DFT results

PBE predicts that Ti2AgAl (space group P3m1) (remark: doubtful) has a density of electronic states g(E) within roughly 0.2 eV on either side of the Fermi level of 0.557 states/eV per atom.

PBE predicts that Dy2O2Te (space group I4/mmm) has a density of electronic states g(E) within roughly 0.2 eV on either side of the Fermi level of 2.603 states/eV per atom, a spin polarization near the Fermi level of -94.57 % and a largest local magnetic moment (spin contribution) of 4.737 Bohr magnetons.

PBEsol gives TiIrCoAl (space group P4mm) a density of electronic states g(E) within roughly 0.2 eV on either side of the Fermi level of 0.723 states/eV per atom, a Fermi velocity averaged over the Fermi surface of 2.419 10⁵ m/s, a largest local magnetic moment (spin contribution) of 0.694 Bohr magnetons, a free-carrier plasma energy averaged over all directions of 3.248 eV, a ħω_p,ab of 3.085 eV and an intraband plasma frequency ω_p (E ∥ c) of 3.553 eV.

PBEsol gives AlCu (space group P4/nmm) (lattice fixed to that of TiCu) a density of electronic states g(E) within roughly 0.2 eV on either side of the Fermi level of 0.298 states/eV per atom and a Fermi velocity averaged over the Fermi surface of 8.224 10⁵ m/s.

PBE gives WMoGeSi3 (space group Amm2) (remark: doubtful) a density of electronic states g(E) within roughly 0.2 eV on either side of the Fermi level of 0.115 states/eV per atom.

WC predicts that TaHfC2 (space group P4/mmm) has a density of electronic states g(E) within roughly 0.2 eV on either side of the Fermi level of 0.268 states/eV per atom and a Fermi velocity averaged over the Fermi surface of 7.974 10⁵ m/s.

LDA gives β-brass (CuZn) (space group Pm-3m) (+2% biaxial strain in the (111) plane) a density of electronic states g(E) within roughly 0.2 eV on either side of the Fermi level of 0.246 states/eV per atom and a Fermi velocity averaged over the Fermi surface of 13.00 10⁵ m/s.

PBE predicts that PtPdSi2 (space group Pmn2_1) (under 3 GPa) has a density of electronic states g(E) within roughly 0.2 eV on either side of the Fermi level of 0.238 states/eV per atom.

PBEsol gives VFe2Cd (space group Fm-3m) (remark: doubtful) a density of electronic states g(E) within roughly 0.2 eV on either side of the Fermi level of 0.952 states/eV per atom, a Fermi velocity averaged over the Fermi surface of 1.835 10⁵ m/s, a spin polarization near the Fermi level of -51.08 %, a Hill shear modulus of 52.19 GPa, a Hill Young's modulus E_H of 141.8 GPa and a C11 of 207.7 GPa.

r2SCAN predicts that δ-hafnium nitride has a density of electronic states g(E) within roughly 0.2 eV on either side of the Fermi level of 0.300 states/eV per atom, a Fermi velocity averaged over the Fermi surface of 11.06 10⁵ m/s, a free-carrier plasma energy averaged over all directions of 9.351 eV and a product of resistivity and electron mean free path, averaged over directions of 6.513 10⁻¹⁶ Ω m². Experiment gives HfN (Fm-3m) a plasma energy of 8.09 eV (film, 295 K, Drude-Lorentz fit to published optical spectra).

PBEsol gives AlB2-type zirconium diboride (space group P6/mmm) (under biaxial strain of +1% in the (10-10) plane, other dimensions fixed) a density of electronic states g(E) within roughly 0.2 eV on either side of the Fermi level of 0.104 states/eV per atom, a free-carrier plasma energy averaged over all directions of 4.409 eV, a product of resistivity and electron mean free path, averaged over directions of 22.88 10⁻¹⁶ Ω m², a strain energy of 3.950 meV per atom and an avg. in-plane stress (+ = tension) of 6.164 GPa.

LDA (VWN) predicts that cubic tantalum carbide (under 8 GPa) has a density of electronic states g(E) within roughly 0.2 eV on either side of the Fermi level of 0.304 states/eV per atom and a Fermi velocity averaged over the Fermi surface of 9.852 10⁵ m/s.

PBEsol gives SbIn (space group Pm-3m) (lattice fixed to that of RhIn) (remark: doubtful) a density of electronic states g(E) within roughly 0.2 eV on either side of the Fermi level of 0.368 states/eV per atom.

r2SCAN predicts that TiRuCN (space group P3m1) (lattice fixed to that of TiHfCN) has a density of electronic states g(E) within roughly 0.2 eV on either side of the Fermi level of 0.474 states/eV per atom, a Fermi velocity averaged over the Fermi surface of 3.513 10⁵ m/s, a free-carrier plasma energy averaged over all directions of 4.143 eV, a ħω_p,ab of 4.423 eV, an intraband plasma frequency ω_p (E ∥ c) of 3.515 eV and a product of resistivity and electron mean free path, averaged over directions of 11.68 10⁻¹⁶ Ω m².

PBE predicts that LaPd2Ge2 (space group I4/mmm) has a density of electronic states g(E) within roughly 0.2 eV on either side of the Fermi level of 0.556 states/eV per atom.

PBEsol gives TiTaC2 (space group R-3m) a density of electronic states g(E) within roughly 0.2 eV on either side of the Fermi level of 0.294 states/eV per atom, a Fermi velocity averaged over the Fermi surface of 6.818 10⁵ m/s, a free-carrier plasma energy averaged over all directions of 6.199 eV, a ħω_p,ab of 6.149 eV, an intraband plasma frequency ω_p (E ∥ c) of 6.297 eV and a product of resistivity and electron mean free path, averaged over directions of 9.377 10⁻¹⁶ Ω m².